First-principles data

compound  space group  system  method  result  experimental value
Pb7S5Se2  R-3m  -  PET-OMAD-S (machine-learned potential)  lowest zone-centre optic mode frequency (negative when imaginary) 24.24 1/cm  -
YScZr  I4mm  -  SevenNet-l3i5 (machine-learned potential)  lowest zone-centre optic mode frequency (negative when imaginary) 73.41 1/cm  -
InGa2BAs4  R3m  -2.4% biaxial strain in the (0001) plane  DFT (PBEsol)  lowest zone-centre optic mode frequency (negative when imaginary) 36.85 1/cm  -
aluminum diboride  P6/mmm  uniaxially strained by +0.5% along [0001]  hybrid DFT (HSE06)  lowest zone-centre optic mode frequency (negative when imaginary) 295.5 1/cm  -
MgCdTe2  P-4m2  at 0.5 GPa  DFT (r2SCAN)  lowest zone-centre optic mode frequency (negative when imaginary) 43.79 1/cm; κl,avg (300 K) 5.973 W m⁻¹ K⁻¹; κL perpendicular to c at 300 K 6.174 W m⁻¹ K⁻¹; phonon thermal conductivity along the c-axis at 300 K 5.571 W m⁻¹ K⁻¹; directionally averaged lattice thermal conductivity at 300 K without isotope scattering 6.115 W m⁻¹ K⁻¹  -
γ-tellurium dioxide  P2_12_12_1  sheared by +1.5% between the [010] and [001] axes  N12  lowest zone-centre optic mode frequency (negative when imaginary) 57.41 1/cm; mean electronic dielectric constant ε∞ 4.713; mean long-wavelength refractive index 2.171  unstrained TeO2 (alpha, tetragonal paratellurite, P41212): electronic permittivity = 5.38 (single crystal, along c, 300 K, FT-IR reflectance); unstrained TeO2 (phase not stated): refractive index = 2.35 (visible)
SnN2  Pa-3  -  DFT-LDA  lowest zone-centre optic mode frequency (negative when imaginary) 150.4 1/cm  -
MgAgAs-type TiPtGe  -  -0.8% biaxial strain parallel to (001)  PET-OMat-S (machine-learned potential)  lowest zone-centre optic mode frequency (negative when imaginary) 190.5 1/cm  -
InBSb2  Pmm2  -  DFT (PBEsol)  lowest zone-centre optic mode frequency (negative when imaginary) -183.8 1/cm  -
InSiTe2S  C2  pressure: 2 GPa  rVV10  lowest zone-centre optic mode frequency (negative when imaginary) 27.52 1/cm  -
Tl2SnTe  I-42d  -  DFT (PBEsol)  lowest zone-centre optic mode frequency (negative when imaginary) 14.29 1/cm  -
MgZn7O8  P3m1  +1.5% biaxial strain parallel to (0001)  DFT (r2SCAN)  lowest zone-centre optic mode frequency (negative when imaginary) 89.50 1/cm; mean electronic dielectric constant ε∞ 4.068; mean long-wavelength refractive index 2.017  -
In4SbP3  Cm  -  DFT (r2SCAN)  lowest zone-centre optic mode frequency (negative when imaginary) 37.22 1/cm  -
LaNi4Ge2  I4/mcm  -  MACE-MPA-0 (machine-learned potential)  lowest zone-centre optic mode frequency (negative when imaginary) 51.10 1/cm  -
MnFeB2  Amm2  +3% biaxial strain parallel to (001)  MACE-MPA-0 (machine-learned potential)  lowest zone-centre optic mode frequency (negative when imaginary) 173.5 1/cm  -
KMg4Sb3  R-3m  +3% biaxial (0001) strain at constant perpendicular cell length  hybrid DFT (HSE06)  lowest zone-centre optic mode frequency (negative when imaginary) 46.26 1/cm  -
Cd7Se3Te4  R3m  -  DFT (r2SCAN)  lowest zone-centre optic mode frequency (negative when imaginary) 17.05 1/cm  -
wurtzite ZnS  P63mc  +2.25% uniaxial strain along [1-100]  DFT (PBEsol)  lowest zone-centre optic mode frequency (negative when imaginary) 67.67 1/cm; κl,avg (300 K) 37.73 W m⁻¹ K⁻¹; κL perpendicular to c at 300 K 38.01 W m⁻¹ K⁻¹; phonon thermal conductivity along the c-axis at 300 K 37.16 W m⁻¹ K⁻¹; directionally averaged lattice thermal conductivity at 300 K without isotope scattering 42.26 W m⁻¹ K⁻¹  unstrained ZnS (phase not stated): thermal conductivity = 0.26 W/(cm K) (300 K), thermal conductivity = 27 W/(m K) (polycrystal, CVD, multispectral grade); unstrained ZnS (wurtzite, P63mc): thermal conductivity = 27 W/(m K) (in the basal plane)
Lu6Al2O  Fm-3m  -  SevenNet-0 (machine-learned potential)  lowest zone-centre optic mode frequency (negative when imaginary) -212.9 1/cm  -
Ra2LaAsO6  Fm-3m  -  DFT (PBEsol)  lowest zone-centre optic mode frequency (negative when imaginary) 86.98 1/cm; mean electronic dielectric constant ε∞ 4.684; mean long-wavelength refractive index 2.164; ne − no 0.000  -
tungsten trioxide  P-42_1m  -1.5% biaxial strain parallel to (001)  hybrid DFT (HSE06)  lowest zone-centre optic mode frequency (negative when imaginary) -83.21 1/cm  -
Mg4Cd3O7  I4/mmm  -  DFT (r2SCAN)  lowest zone-centre optic mode frequency (negative when imaginary) 66.02 1/cm; κl,avg (300 K) 4.976 W m⁻¹ K⁻¹; κL perpendicular to c at 300 K 5.680 W m⁻¹ K⁻¹; directionally averaged lattice thermal conductivity at 300 K without isotope scattering 5.016 W m⁻¹ K⁻¹  -
Ca2YS3  P-3m1  -  PET-OMat-S (machine-learned potential)  lowest zone-centre optic mode frequency (negative when imaginary) 115.5 1/cm  -
InGa3AlSb5  R3m  -1% biaxial strain in the (0001) plane  DFT (r2SCAN)  lowest zone-centre optic mode frequency (negative when imaginary) 30.50 1/cm  -